{"compound": "sodium hydrogen selenide", "space_group": "No. 129", "method": "HSE06+D3", "remark": "doubtful: two programs disagree under rev-vdW-DF2", "theoretical lowest direct band-gap energy E_dir [eV]": 3.539}
{"compound": "NbIrCo₂", "space_group": "No. 123", "method": "HSE06 hybrid DFT", "elastic modulus C13 [GPa]": 182.8, "elastic modulus C33 [GPa]": 457.7, "elastic modulus C44 [GPa]": 207.7, "polycrystalline Poisson's ratio ν (Hill average)": 0.245, "longitudinal sound speed in the polycrystalline material [km s⁻¹]": 6.334, "transverse sound velocity vt of the polycrystalline aggregate [km s⁻¹]": 3.680}
{"compound": "MnTiGeO₆", "space_group": "No. 102", "method": "r²SCAN+U", "B/G ratio": 1.85, "P-wave velocity VP [km s⁻¹]": 8.97, "transverse speed of sound [km s⁻¹]": 5.03, "mean sound velocity vm [km s⁻¹]": 5.60, "Debye temperature θD [K]": 781, "κL,min [W/mK]": 2.3}
{"compound": "CaZr₂Ir₂ (001) surface", "space_group": "No. 139", "method": "r2SCAN meta-GGA", "surface formation energy [J/m2]": 1.29}
{"compound": "Pmn21 Cu2MgSiSe4(010) on Pnma BiCuS2(001)", "method": "r²SCAN+rVV10 with HSE06 band edges", "conduction band lineup (film measured from the substrate) [eV]": 1.10}
{"compound": "CaHfO3", "space_group": "P4mm", "method": "r2SCAN meta-GGA", "remark": "signs depend on the cell's orientation", "piezoelectric constant e15 [C m⁻²]": -5.44, "piezoelectric constant e31 [C m⁻²]": 0.06, "piezoelectric constant e33 [C m⁻²]": -3.10}
{"compound": "Hf₂RuAu₃", "space_group": "No. 99", "method": "r2SCAN meta-GGA", "theoretical Eg [eV]": 0.00}
{"compound": "CsAuO", "space_group": "No. 139", "method": "r²SCAN+rVV10 shifted to the HSE06 gap", "ordinary index no at 589 nm (E ⊥ c)": 2.17, "refractive index for 589 nm light polarised parallel to the c-axis": 1.97}
{"compound": "indium nitrate", "space_group": "No. 9", "method": "r2SCAN meta-GGA", "shear modulus [GPa]": 9.4, "E [GPa]": 22.4, "Poisson's ratio": 0.19, "density [g/cm³]": 2.55, "inverse volume compressibility [GPa]": 11.3, "universal anisotropy index (5G_V/GR + KV/KR − 6)": 2.5}
{"compound": "C₆H₈BKN₄", "space_group": "No. 36", "method": "r²SCAN+rVV10 and r²SCAN", "maximum longitudinal piezoelectric modulus e [C m⁻²]": 0.10, "unsigned hydrostatic piezo coefficient dh [pC/N]": 4.3, "largest electromechanical coupling k_t² [%]": 1.4, "k²_max (thickness-shear mode) [%]": 2.3, "max. e31,f (clamped film) [C m⁻²]": 0.05, "maximum energy harvesting figure of merit [GPa]": 0.08}
{"compound": "ScCu₂Ga", "space_group": "No. 194", "method": "r2SCAN meta-GGA", "average Bader volume per Sc atom [Å³]": 11.0, "average Bader volume per Cu atom [Å³]": 16.1, "average Bader volume per Ga atom [Å³]": 17.3}
{"compound": "Sr₆Se₅S", "space_group": "No. 12", "method": "r²SCAN+rVV10", "remark": "without LO-TO splitting", "maximum zone-center phonon frequency (no LO-TO splitting) [cm-1]": 196}
{"compound": "InCrFBrCl", "space_group": "Pmmm", "system": "1 + 1 superlattice", "method": "r2SCAN meta-GGA", "atomic volume [Å³/atom]": 22.3}
{"compound": "Sr₂NiPt₃Al₄ (101) surface", "space_group": "No. 115", "system": "terminated by a half-occupied layer of Sr over PtAl", "method": "r2SCAN meta-GGA", "E_vac − EF [eV]": 2.58}
{"compound": "half-Heusler ZrPdSn", "method": "r2SCAN meta-GGA", "electron band mass [m₀]": 0.58}
{"compound": "BaEuAg₂", "space_group": "No. 31", "method": "r2SCAN meta-GGA", "avg. Bader charge (Ba) [e]": 1.09, "avg. Bader charge (Eu) [e]": 1.14, "avg. Bader charge (Ag) [e]": -1.12}
{"compound": "KBiO₂", "space_group": "No. 15", "method": "r2SCAN meta-GGA", "atomic volume [Å³/atom]": 19.1, "experiment": "volume = 18.92 Å³/atom (diffraction)"}
{"compound": "Ag₃TeS₃I", "space_group": "No. 160", "method": "r²SCAN+rVV10 shifted to the HSE06 gap", "refractive index extrapolated to infinite wavelength": 2.66, "high-frequency relative permittivity": 7.10, "index of refraction n for 589 nm light": 3.09, "optical anisotropy Δn in the long-wavelength limit": 0.138, "refractive-index anisotropy at 589 nm": 0.148, "photon energy at which the direct absorption coefficient reaches 1 μm⁻¹ [eV]": 2.10}
{"compound": "Mg2B24C", "space_group": "P-4n2", "system": "(110) surface, ending in half a plane of B over Mg, from the bulk band edges", "method": "r2SCAN meta-GGA", "E_vac − E_VBM [eV]": 4.52}
{"compound": "Ba₃TiS₅", "space_group": "No. 140", "system": "substitutional Al impurity at the Ti site", "method": "r²SCAN+rVV10 with HSE06 band edges", "remark": "further charges may be stable", "ZPL position for electron capture by a center of charge 0 [eV]": 1.98, "Franck–Condon relaxation energy on electron trapping by the 0 charge state [eV]": 0.53, "avg. phonon energy (e⁻ capture at q = 0) [meV]": 23, "lower bound on the electron–phonon coupling strength (Huang–Rhys S) for electron capture at defect charge 0": 23.2, "classical nonradiative multiphonon (NMP) barrier for electron capture in charge state 0 [eV]": 0.99, "vertical emission energy for radiative electron capture by the 0 state [eV]": 1.45}
{"compound": "IrCu₃Zn", "space_group": "No. 11", "method": "r2SCAN meta-GGA", "Vzz at the Zn nucleus [×10²¹ V/m²]": -6.15, "Zn-site field-gradient asymmetry parameter": 0.26, "Zn NQCC (absolute value) [MHz]": 18.2, "highest NQR transition frequency for Zn [MHz]": 5.37}
{"compound": "BaZn3Sb3", "space_group": "R-3", "method": "r²SCAN+rVV10", "5p orbital population per Ba atom (occupied states)": 6.0, "barycentre of the filled part of the Ba 5p band referenced to the Fermi energy [eV]": -13.61, "3d orbital population per Zn atom (occupied states)": 10, "barycentre of the filled part of the Zn 3d band referenced to the Fermi energy [eV]": -7.09, "5s orbital population per Sb atom (occupied states)": 1.8, "barycentre of the filled part of the Sb 5s band referenced to the Fermi energy [eV]": -8.92}
{"compound": "hexaiodobenzene", "space_group": "No. 14", "method": "GW (G0W0@r²SCAN)", "theoretical Eg [eV]": 3.08}
{"compound": "calcium nitride fluoride (001) surface", "space_group": "No. 227", "system": "thickness t = 12.3 Å", "method": "r2SCAN meta-GGA", "theoretical lowest direct band-gap energy E_dir [eV]": 1.647}
{"compound": "Rh₂Co₃Ni", "space_group": "No. 12", "system": "ε_[001] = +2%, uniaxial", "method": "r2SCAN meta-GGA", "lowest optical phonon frequency at Γ (imaginary shown as negative) [cm-1]": 114.0}
{"compound": "Ti₂Ru₃Sb₂", "space_group": "No. 160", "system": "neutral Ti-on-Ru antisite (site 2 of 3), calculated in a cell of 28 atoms", "method": "r²SCAN+D3(BJ)-ATM", "remark": "doubtful: the moment doesn't fit the electron count, so bands are partly filled on this k-mesh", "net spin magnetization integrated over the cell [Bohr magnetons]": 3.445, "largest local spin magnetic moment μ_spin [Bohr magnetons]": 1.196}
{"compound": "BaYAgTe₃", "space_group": "No. 63", "method": "r²SCAN + spin-orbit coupling", "remark": "The undoped crystal's own electrons and holes change the coefficient by 10 μV/K or more up to 10¹⁸ per cm³ at 900 K, and the second set's often at heavier doping and lower temperature too. Those values hang on the gap, and on giving electrons and holes the same relaxation time. r2SCAN usually makes a gap too narrow. HSE06 gives these bands a gap of 1.09 eV", "S (undoped, τ ∝ 1/DOS, 600 K) [μV K⁻¹]": 278, "S (undoped, τ ∝ 1/DOS, 900 K) [μV K⁻¹]": 119}
{"compound": "silver copper sulfide", "space_group": "No. 194", "method": "DFT (PBEsol)", "atomic volume [Å³/atom]": 15.7, "experiment": "AgCuS (Pmc21): volume = 17.63 Å³/atom (120 K, diffraction)"}
{"compound": "H-phase Ti₂AlN(0001) contact on B3 AlSb(111)B, coincidence cell 2", "method": "r²SCAN+rVV10 with HSE06 band edges", "remark": "this method failed a lab check: a barrier's change between two metals on one substrate", "Schottky barrier to the conduction band [eV]": 1.19, "Schottky barrier to the valence band [eV]": 0.363}
{"compound": "AgCuAl2S4", "space_group": "I-42m", "system": "+1.5% biaxial strain in the (001) plane, other dimensions held", "method": "r2SCAN meta-GGA", "orientationally averaged effective hole mass (harmonic average) [m₀]": 0.724, "energy relative to the unstrained structure [meV/atom]": 4.592, "mean in-plane normal stress in the tension-positive convention [GPa]": 2.530}
{"compound": "1L-GeSe on a Ti(112̄0) electrode", "method": "r²SCAN+rVV10", "remark": "the sheet didn't stay whole", "work of adhesion W_adh for rigid separation [J/m2]": 6.21, "work function Φ of the contact [eV]": 3.28, "vacuum level (VL) shift due to the added sheet [eV]": 1.46}
{"compound": "Hf₂VSSe₅", "space_group": "No. 156", "method": "PBEsol+DMFT", "long-time d-shell moment in the paramagnet (maximum over sites) [Bohr magnetons]": 1.211, "maximum equal-time d-shell moment [Bohr magnetons]": 2.035, "quasi-particle mass in units of the bare band mass": 2.140}